Computed values

| compound | space group | system | method | remark | result | experiment |
|---|---|---|---|---|---|---|
| scheelite-type barium molybdate | #88 | - | r²SCAN | - | average volume per atom 16.8 Å3/atom | volume = 16.67 Å³/atom (298 K, diffraction) |
| BaPd3P2 | #12 | - | r²SCANh | - | ΔE_f -0.82 eV per atom | - |
| Ba4Pd4Ga | #86 | - | r²SCAN | - | mean Bader charge on barium atoms 1.13 e; mean Bader charge on palladium atoms -1.16 e; mean Bader charge on gallium atoms 0.11 e | - |
| ZnBe2O3 | #36 | temperature: 300 | Boltzmann equation in PET-MAD, on a structure that the potential relaxed and DFT didn't | - | fractional contribution of the wave-like channel to κ_ph at T = 300 K from the BTE using a machine-learning potential (MLP) 1.34 %; τ_4ph⁻¹/τ_tot⁻¹ for heat-carrying phonons at T = 300 K (machine-learned potential, Boltzmann equation) 4.4 %; phonon MFP at 50% of cumulative κ_L at 300 K from the Boltzmann transport equation with an MLIP 183.9 nm; κ_lat (a axis, 300 K, MLIP-BTE) 24.04 W/m-K; b-axis lattice thermal conductivity at 300 K (machine-learned interatomic potential, phonon BTE) 30.82 W/m-K; κ_L along c at 300 K (MLIP-BTE) 31.13 W/m-K | - |
| CeAl(BO3)2 | #148 | - | HSE | - | largest unsigned sphere-projected magnetic moment among cerium sites 0.95 Bohr magnetons | - |
| amorphous Zr43Ta34Hf23 oxide | - | - | r²SCAN+rVV10 | a learned potential made the glass | clamped-ion relative permittivity 4.51; zero-frequency dielectric constant 21.2 | - |
| orthorhombic copper germanate | - | -1.5% uniaxial strain along [010], other dimensions held | rVV10 | not the ground state | lowest zone-center optical phonon frequency (negative if imaginary) 62.68 1/cm | - |
| LiCrMo2O8 | #2 | - | r²SCAN+U | - | calculated band gap E_g 2.73 eV | - |
| La3Au4Al2 | #12 | - | r²SCAN | - | plasma energy 3.26 eV; rms band velocity at the Fermi level 3.73 ×10⁵ m/s; product of resistivity and mean free path 19.7 ×10⁻¹⁶ Ω m²; ħω_p,min 2.67 eV; plasma frequency along the direction where it is highest 3.82 eV; resistivity–mean free path product along the best axis 16.3 ×10⁻¹⁶ Ω m² | - |
| C9H10N4O3 | #2 | - | r²SCAN+rVV10 | - | average volume per atom 9.4 Å3/atom | - |
| α-nickel(II) pyrophosphate | #14 | - | r²SCAN+U | - | rms vibrational amplitude of nickel along a single axis at T = 298 K 0.071 Å; rms vibrational amplitude of phosphorus along a single axis at T = 298 K 0.062 Å; rms vibrational amplitude of oxygen along a single axis at T = 298 K 0.086 Å | - |
| HgBeS2 | I-42d | (110) surface, ending in S over HgBe | r²SCAN | - | surface energy 0.42 J m⁻² | - |
| tetragonal RuO2 (110)/cubic InAs (110) interface, lattice match 2 | - | - | r²SCAN+rVV10 | - | d_min (film–substrate) 1.85 Å; interface dipole Δ 0.874 eV | - |
| Nb3Co4Ga2 | #164 | - | r²SCAN + SOC | - | magnetization due to electron spin 0.47 T | - |
| Ba2AlSbTe5 | #36 | - | r²SCAN+rVV10 | - | mean Bader charge on barium atoms 1.41 e; mean Bader charge on aluminum atoms 1.93 e; mean Bader charge on antimony atoms 0.70 e; mean Bader charge on tellurium atoms -1.09 e | - |
| SrPt(BO3)2 | #148 | - | r²SCAN | - | constant-volume specific heat capacity at 298 K 0.390 J g⁻¹ K⁻¹ | - |